With hybrid DFT (HSE06), we obtain for Bi2TlO4Cl (space group P4/mmm, #123) a calculated least direct gap of 3.07 eV, a density of 8.96 g/cm³ and an energy above competing phases of 2 meV/atom.
Calculations on CaSnF5 (space group P-1) with r2SCAN+rVV10 yield a density of 4.41 g/cm³, an energy above competing phases of 46 meV/atom and a cohesive energy of 4.76 eV/atom.
With DFT-PBEsol, we obtain for InHgNb6 (space group Pm-3, #200) a volume of 18 Å³ per atom.
With DFT-PBE, we obtain for NbW3 (space group Pm-3m, #221) a volume of 17 Å³ per atom.
Calculations on Heusler Co2MnGa (space group Fm-3m) with DFT-PBE (remark: metallic, and in good metals electrons carry most of the heat) yield a Debye mean of the sound speeds of 3.43 km/s, a highest sound speed in any direction of 6.70 km/s, a lowest sound speed in any direction of 2.13 km/s, an acoustic impedance of a polycrystal of 51.6 MRayl and a least lattice thermal conductivity at 300 K by Cahill's model of 1.13 W/(m K).
With DFT (r2SCAN), we obtain for AlRuWTi (space group F-43m, #216) a volume of 15 Å³ per atom.
Calculations on barium carbodiimide (space group Pnma, #62) with r2SCAN+rVV10 yield a volume of 19 Å³ per atom.
In the lab, unstrained BaTe (Fm-3m) shows a volume of 42.62 Å³/atom (diffraction). With DFT-PBEsol, we obtain for rock-salt BaTe (space group Fm-3m) (-2% biaxial strain in the (001) plane) a volume of 40 Å³ per atom.